Computed values

monoclinic Sb4SSe2Te3 (Cm) was studied in PBE+D3(BJ), where its mean atomic volume equals 28 Å^3/atom. rock-salt BaS (Fm-3m) (+1% biaxial strain in the (001) plane) was studied in DFT-PBEsol, where its mean atomic volume equals 32 Å^3/atom. As measured, unstrained BaS (Fm-3m) has a volume of 32.58 Å³/atom (diffraction).